Reported measurements

compound	cell volume V (lab-measured) [Å³]
Ga4Hg11As4Br16 (C2/m, Z = 2, diffraction)	2229
NaV2O5 (alpha' high-temperature orthorhombic, Pmmn, 16 atoms per cell, 300 K, X-ray diffraction)	196
NaAl11O17 (β-alumina, P63/mmc, 58 atoms per cell)	606.2
RbErS2 (R-3m, hexagonal axes, Z = 3, 293 K, diffraction)	320.1
SmF3 (DO6, P-3c1, 24 atoms per cell)	303
Ce3Si2Ni6 (Im-3m, Z = 4, diffraction)	695
Sr2MnGaO5 (Ima2, 36 atoms per cell, diffraction)	479.4
RbNa2Fe3P4ClO14 (C2/c, 100 atoms per cell, 293 K, diffraction)	1299
CdIn2Se4 (β, I-4, Z = 2)	392.2
GdZnPO (R-3m, hexagonal axes, Z = 6, single crystal, 300 K, single-crystal X-ray diffraction)	405.9
Al3Hf (I4/mmm, 16 atoms per cell, diffraction)	272.9
YbPd (Pm-3m, Z = 1, diffraction)	40.71
SmBi2IO4 (P4/mmm, 8 atoms per cell, diffraction)	148.8
Ag3AsO4 (H2_1, P-43n, 16 atoms per cell, 380 K, diffraction)	231.7
Si (diamond cubic, Fd-3m, 8 atoms per cell, 5 K, literature lattice parameter and thermal expansion data)	160.1
Eu4Cl6O (P63mc, 22 atoms per cell, diffraction)	553.4